ordered Hf0.5Ti0.5Nb7 in Cmmm, orthorhombic by r²SCAN → states at the Fermi level 1.46 per eV per atom
ruthenium tetraoxide in I-42m, tetragonal, at 1.5 GPa by r2SCAN+D3(BJ) → volume 13.8 Å³/atom
Ti4AuC2Sb in P-6m2, hexagonal by r²SCAN → shear modulus 71.6 GPa, Young's modulus 187 GPa, Poisson ratio 0.30, density 7.72 g/cm³, hydrostatic bulk modulus 158 GPa, universal anisotropy index 0.17
η-uranyl oxide by r²SCAN → energy above hull 22 meV/atom, cohesive energy 6.71 eV/atom, density 8.80 g/cm³, formation energy with spin-orbit coupling -3.258 eV/atom; vs measured: density = 8.85 g/cm³ (η, X-ray); UO3 (phase not stated): formation enthalpy = -1218 kJ/mol (298 K)
CaRh2Si in Pnma, orthorhombic, (011) surface by r²SCAN → work function 2.76 eV
Rb2Cu2NiF6 in C2/m by r2SCAN+U → energy above hull 179 meV/atom, density 4.54 g/cm³
YCu9Ag2 in R-3m, rhombohedral by r²SCAN → states at the Fermi level per eV per atom of its element (Y 4d) 0.88, states at the Fermi level per eV per atom of its element (Cu 3d) 0.13, states at the Fermi level per eV per atom of its element (Ag 4d) 0.038
indium oxide hydroxide in Pmn21, orthorhombic by r2SCAN+rVV10 → shear modulus 68 GPa, Young's modulus 176 GPa
P63/m Ti3Se4(10-10) on Fm-3m HfO2(110) by r2SCAN+rVV10 with HSE06 band edges (remark: this method failed a lab check: a barrier's change between two metals on one substrate) → electron barrier 1.38 eV, hole barrier 4.06 eV
copper(I) dicyanamide in Cmcm, orthorhombic, substitutional Ag impurity at the Cu site, host decomposition products as atomic reservoirs by r2SCAN+rVV10 with HSE06 band edges → formation energy with Fermi level at valence band top (charge 0) 0.50 eV, formation energy with Fermi level at valence band top (charge -1) 4.45 eV
C7H3OClF2 in P-1 by r2SCAN+rVV10 → mean Bader basin volume (C) 9.2 Å³, mean Bader basin volume (H) 6.0 Å³, mean Bader basin volume (O) 17.8 Å³, mean Bader basin volume (Cl) 30.3 Å³, mean Bader basin volume (F) 14.6 Å³
wurtzite beryllium monoxide in P63mc, hexagonal by r²SCAN → lattice constant a 2.694 Å, lattice constant c 4.376 Å, density 3.019 g/cm³, mean distance to the nearest neighbour 1.645 Å, shortest distance from O to its first shell of neighbours 1.645 Å, longest distance from O to its first shell of neighbours 1.654 Å; vs measured: a = 2.698, c = 4.379 Å (wurtzite), density = 3.008 g/cm³ (298 K)
SrIr2Si2 in I4/mmm, tetragonal, non-spin-polarized by r²SCAN → bulk modulus 114 GPa
PbO in P63/mmc, on the lattice of BaO by GGA-PBEsol → lowest optical phonon at the zone centre (negative if imaginary) -202.4 cm⁻¹
KHoP4O12 in C2/c, (110) surface, ending in O over Ho, from the bulk band edges by r²SCAN (remark: 4f levels left out) → surface ionization energy 7.37 eV
AgMn(IO3)3 in P-1, triclinic by r2SCAN+rVV10 → volume 14.9 Å³/atom; vs measured: volume = 15.34 Å³/atom (293 K, diffraction)
Ba3W2O9 in R-3c, rhombohedral, O interstitial, Δμ at the growth limit of lowest defect ΔHf by r2SCAN with HSE06 band edges (remark: further charges may be stable) → formation energy with Fermi level at valence band top (charge 0) 2.55 eV, formation energy with Fermi level at valence band top (charge -1) 5.62 eV, formation energy with Fermi level at valence band top (charge -2) 8.69 eV
MoSi in P213, cubic by HSE → lowest optical phonon at the zone centre (negative if imaginary) 87.84 cm⁻¹
Sr2Cu2ZrSe5 in C2/m, monoclinic, +1.5% strain applied along the [010] axis by r²SCAN → longest distance from Cu to its first shell of neighbours 2.455 Å, mean transverse strain -0.381 %
Zr2Fe2Ir2GaAl in P-4m2, tetragonal by r²SCAN → interband ε2 (3 eV) 19, interband ε2 (5 eV) 13
Cu2SnTe3 in Cm, monoclinic, ordered Cm structure by HSE (remark: doubtful: it includes the strain energy of another functional's geometry) → energy relative to the Imm2 order 64.61 meV/atom
CoCu7 in Fm-3m, cubic by GGA-PBEsol (remark: not the ground state) → lattice constant a 7.099 Å, density 9.354 g/cm³, mean distance to the nearest neighbour 2.510 Å
Pb4SnSe2Te3 in R-3m, rhombohedral, (0001) plane strained biaxially by +0.75% by r²SCAN → volume 32.4 Å³/atom
Mn2Zn6Ge in C2/m, monoclinic by r²SCAN → volume 14.3 Å³/atom
La3YCo8P8 in P4/mmm, tetragonal by r²SCAN → mean Bader basin volume (La) 20.8 Å³, mean Bader basin volume (Y) 13.7 Å³, mean Bader basin volume (Co) 11.4 Å³, mean Bader basin volume (P) 17.6 Å³
NbHf2SiC4 in P3m1, trigonal by MACE-MPA-0 (machine-learned potential) → shear modulus (Hill average) 38.68 GPa, Young's modulus (Hill average) 106.2 GPa, elastic constant C11 187.0 GPa, elastic constant C12 113.7 GPa, elastic constant C13 109.8 GPa, elastic constant C33 220.9 GPa
AuZn/3C-SiC(001) by r²SCAN → interface energy 0.97 J/m²
Ba2RuO5 in I4mm, tetragonal by r²SCAN (remark: signs depend on the cell's orientation) → piezoelectric stress coefficient (e15) -0.22 C/m², piezoelectric stress coefficient (e31) -0.45 C/m², piezoelectric stress coefficient (e33) -1.11 C/m²
Ag5GaTe6 in C2/m, monoclinic by r2SCAN+rVV10 → states at the Fermi level 0.41 per eV per atom
LaSc2Se4 in Cmcm, orthorhombic by r²SCAN → plasma frequency 2.08 eV, rms Fermi velocity 3.23 ×10⁵ m/s, resistivity times mean free path 40.9 ×10⁻¹⁶ Ω m², lowest plasma frequency 1.40 eV, highest plasma frequency 2.98 eV, resistivity times mean free path along best axis 22.5 ×10⁻¹⁶ Ω m²
La2Pd5Sb3 in Cmc21, orthorhombic by r²SCAN → states at the Fermi level 0.40 per eV per atom
NiPt2Au9 in C2/m, +1.5% biaxial strain in the (001) plane by PET-OMat-S (machine-learned potential) → energy relative to the unstrained cell 2.989 meV/atom, mean in-plane stress, positive in tension 1.802 GPa